{"compound": "yttrium manganese germanide YMnGe", "space_group": "P4/nmm", "method": "r2SCAN meta-GGA", "volume [Å^3/atom]": 20, "experimental value": "YMnGe (Pnma): volume = 19.69 Å³/atom (diffraction)"}
{"compound": "Pd-Au-Bi compound Pd3Au4Bi", "space_group": "I4/mmm", "method": "r2SCAN meta-GGA", "worst-axis ρ0λ [×10⁻¹⁶ Ω m²]": 16.3}
{"compound": "actinium technetium oxide Ac6TcO12", "space_group": "R-3", "method": "r2SCAN meta-GGA", "principal component of the electric field gradient at the actinium site [×10²¹ V/m²]": -42.2, "quadrupole asymmetry parameter for actinium": 0.61, "principal component of the electric field gradient at the technetium site [×10²¹ V/m²]": -12.6, "quadrupole asymmetry parameter for technetium": 0.00, "unsigned quadrupole coupling constant (QCC) of Tc [MHz]": 39.3, "frequency of the uppermost Tc NQR line [MHz]": 6.55}
{"compound": "BaSn2Bi3", "space_group": "Pmmn", "method": "r2SCAN+rVV10", "interband ε2 at 3 eV": 16, "interband ε2 at 5 eV": 5.1}
{"compound": "Fe-Co-Ni compound Fe3CoNi2", "space_group": "P-3m1", "method": "r2SCAN meta-GGA", "magnetic moment per atom [μB per atom]": 2.1}
{"compound": "Pd-Cu compound Pd3Cu13", "space_group": "Amm2", "method": "r2SCAN meta-GGA", "ωp [eV]": 6.48, "root mean square (RMS) electron velocity on the Fermi surface [×10⁵ m/s]": 8.23, "interconnect figure of merit ρλ [×10⁻¹⁶ Ω m²]": 9.97, "smallest intraband plasma frequency [eV]": 6.19, "largest intraband plasma frequency [eV]": 6.88, "best-axis ρλ [×10⁻¹⁶ Ω m²]": 9.11}
{"compound": "beta-BiI", "space_group": "C2/m", "method": "HSE06 hybrid DFT", "calculated band gap Eg [eV]": 1.2, "experimental value": "band gap = 0.09 eV (ARPES)"}
{"compound": "indium aluminum nitride In2AlN3", "space_group": "Cmc21", "method": "r2SCAN meta-GGA", "Bader volume averaged over In sites [Å^3]": 14.8, "Bader volume averaged over Al sites [Å^3]": 3.9, "Bader volume averaged over N sites [Å^3]": 16.0}
{"compound": "CuSi2P3", "space_group": "Cc", "system": "Mg on Cu's site", "method": "r2SCAN with HSE06 band edges", "remark": "further charges may be stable", "trap level Et − Ev (+1/0) [eV]": 0.95, "trap depth Ec − Et (+1/0) [eV]": 0.03}
{"compound": "beryllium tin nitride BeSnN2", "space_group": "Pna21", "system": "holes", "method": "HSE06+SOC", "absolute Seebeck coefficient S(T = 900 K) at doping level N = 1e+18 cm⁻³ [uV/K]": 721, "absolute Seebeck coefficient S(T = 900 K) at doping level N = 1e+19 cm⁻³ [uV/K]": 524, "absolute Seebeck coefficient S(T = 900 K) at doping level N = 1e+20 cm⁻³ [uV/K]": 332, "absolute Seebeck coefficient S(T = 900 K) at doping level N = 1e+21 cm⁻³ [uV/K]": 166}
{"compound": "Ag3Cu3P2S8", "space_group": "P1", "method": "r2SCAN meta-GGA", "CBM effective mass [m0]": 0.27}
{"compound": "W substituting for Ti at the TiC(111)/4H-SiC(0001) interface", "system": "2D concentration of 0.76×10¹⁴ atoms per cm²", "method": "r2SCAN meta-GGA", "remark": "an idealized interface; this method failed its lab check on Si and Ge", "segregation energy from bulk TiC [eV]": -0.11, "ΔφBn, doped minus clean interface [eV]": 0.00}
{"compound": "LiIn3AlSnSb3", "space_group": "Cm", "method": "r2SCAN meta-GGA", "volume [Å^3/atom]": 31}
{"compound": "Cu2ZnSnTeSe3", "space_group": "Cm", "system": "electrons", "method": "r2SCAN+SOC", "remark": "The undoped crystal's own electrons and holes change the coefficient by 10 μV/K or more up to 10¹⁹ per cm³ at 300 K, up to 10¹⁹ at 600 K and up to 10²⁰ at 900 K, and the second set's often at heavier doping and lower temperature too. Those values hang on the overlap, and on giving electrons and holes the same relaxation time. r2SCAN can close a real gap. HSE06 gives these bands a gap of 0.48 eV", "maximum PF/τ at 300 K with a Seebeck coefficient of at least 100 μV/K in magnitude [×10¹⁰ W/(m K² s)]": 2.5, "maximum PF/τ at 600 K with a Seebeck coefficient of at least 100 μV/K in magnitude [×10¹⁰ W/(m K² s)]": 10, "maximum PF/τ at 900 K with a Seebeck coefficient of at least 100 μV/K in magnitude [×10¹⁰ W/(m K² s)]": 20}
{"compound": "zirconium titanium oxide ZrTiO4", "space_group": "Pmma", "system": "m/n superlattice, m = 2, n = 2", "method": "DD-RSH-CAM+SOC", "calculated band gap Eg [eV]": 4.4, "experimental value": "ZrTiO4 (alloy, Pbcn): band gap = 3.65 eV (diffuse reflectance at room temperature)"}
{"compound": "BaAg2MnV2O8", "space_group": "P-3", "system": "double counting: following, bands: pbesol, kelvin: 600", "method": "PBEsol+DMFT at 600 K with no U on the anions", "magnetic-ion character at the poorer band edge in DMFT, set to 0 if gapless or if a wide band determines the gap [%]": 1}
{"compound": "MoCr2Ge", "space_group": "P42/mmc", "method": "r2SCAN meta-GGA", "ωp [eV]": 3.74, "root mean square (RMS) electron velocity on the Fermi surface [×10⁵ m/s]": 3.50, "interconnect figure of merit ρλ [×10⁻¹⁶ Ω m²]": 13.6, "smallest intraband plasma frequency [eV]": 3.09, "largest intraband plasma frequency [eV]": 4.77, "best-axis ρλ [×10⁻¹⁶ Ω m²]": 9.43}
{"compound": "Ti-Nb-Ir compound TiNb2Ir", "space_group": "Ama2", "method": "r2SCAN meta-GGA", "ε′(633 nm)": -6.1, "imaginary part of the relative permittivity at 633 nm": 37}
{"compound": "Cs2SiSe4", "space_group": "C2/m", "system": "electrons", "method": "r2SCAN+SOC", "(PF/τ)_max (300 K) [×10¹⁰ W/(m K² s)]": 5.4, "(PF/τ)_max (600 K) [×10¹⁰ W/(m K² s)]": 6.2, "(PF/τ)_max (900 K) [×10¹⁰ W/(m K² s)]": 5.4}
{"compound": "AlGe2N3", "space_group": "Pmn21", "method": "r2SCAN+rVV10", "volume [Å^3/atom]": 13}
{"compound": "β-AgI3O8", "method": "r2SCAN meta-GGA", "heat of formation [eV atom⁻¹]": -0.3}
{"compound": "CdZn7O8", "space_group": "Pmm2", "system": "F substituting for O (site 1 of 5), 1 in 16", "method": "r2SCAN meta-GGA", "lattice parameter a [angstrom]": 3.267, "b lattice parameter [angstrom]": 13.23, "c [angstrom]": 4.625, "mean distance between the dopant and its 4 nearest neighbours [angstrom]": 2.182, "relative change in volume per atom [%]": 1.851}
{"compound": "Ta-Nb-Mo compound TaNb2Mo8", "space_group": "C2/m", "system": "ε_biax = -1% in the (001) plane", "method": "HISS+SOC", "average DOS within approximately ±0.4 eV of the Fermi level [states/eV per atom]": 0.374}
{"compound": "Cm3NbO7", "space_group": "Cmcm", "method": "r2SCAN meta-GGA", "CBM effective mass [m0]": 1.80}
{"compound": "Sr2Sb2O7", "space_group": "C2/m", "method": "sX-LDA", "calculated Eg^dir [eV]": 4.221}
{"compound": "calcium tin oxide CaSn2O3", "space_group": "Pnma", "system": "holes", "method": "HSE06+SOC", "absolute Seebeck coefficient S(T = 900 K) at doping level N = 1e+18 cm⁻³ [uV/K]": 729, "absolute Seebeck coefficient S(T = 900 K) at doping level N = 1e+19 cm⁻³ [uV/K]": 531, "absolute Seebeck coefficient S(T = 900 K) at doping level N = 1e+20 cm⁻³ [uV/K]": 334, "absolute Seebeck coefficient S(T = 900 K) at doping level N = 1e+21 cm⁻³ [uV/K]": 143}
{"compound": "Nb-Al compound Nb3Al2", "space_group": "P4/mbm", "method": "MACE-MPA-0 (machine-learned potential)", "lowest Γ-point phonon frequency excluding acoustic modes (imaginary reported as negative) [cm⁻¹]": 83.92}
{"compound": "rubidium potassium neptunium oxide RbKNpO4", "space_group": "I4mm", "method": "r2SCAN+U", "principal component of the electric field gradient at the rubidium site [×10²¹ V/m²]": -2.45, "quadrupole asymmetry parameter for rubidium": 0.00, "unsigned quadrupole coupling constant (QCC) of Rb [MHz]": 7.92, "frequency of the uppermost Rb NQR line [MHz]": 3.96, "principal component of the electric field gradient at the potassium site [×10²¹ V/m²]": -0.54, "quadrupole asymmetry parameter for potassium": 0.00}
{"compound": "magnesium mercury zinc sulfide MgHgZn2S4", "space_group": "I-42m", "system": "(102) slab, top layer MgHgZn2S4, then MgHgZn2S4, from the bulk band edges", "method": "r2SCAN meta-GGA", "surface electron affinity (EA) [eV]": 4.2}
{"compound": "Ti-Mn-Pt compound Ti4MnPt5", "space_group": "Pmmm", "method": "r2SCAN meta-GGA", "Bader partial charge averaged over Ti sites [e]": 1.43, "Bader partial charge averaged over Mn sites [e]": 0.83, "Bader partial charge averaged over Pt sites [e]": -1.31}
{"compound": "calcium zinc titanium oxide CaZnTi2O6", "space_group": "C2/c", "method": "r2SCAN meta-GGA", "RMS atomic displacement (Ca, a axis, 298 K) [angstrom]": 0.123, "√⟨u_b²⟩ of Ca at 298 K [angstrom]": 0.086, "root-mean-square displacement of calcium along the c axis at 298 K [angstrom]": 0.079, "RMS atomic displacement (Zn, a axis, 298 K) [angstrom]": 0.103, "√⟨u_b²⟩ of Zn at 298 K [angstrom]": 0.092, "root-mean-square displacement of zinc along the c axis at 298 K [angstrom]": 0.079}
{"compound": "cerium cobalt tin hydride CeCoSnH2", "space_group": "P63/mmc", "method": "r2SCAN meta-GGA", "occupation n_5d per Ce atom": 2.2, "Ce 5d-band center vs. EF (occupied states) [eV]": -3.15, "occupation n_4f per Ce atom": 1.2, "Ce 4f-band center vs. EF (occupied states) [eV]": -0.46, "occupation n_3d per Co atom": 8.0, "Co 3d-band center vs. EF (occupied states) [eV]": -1.62}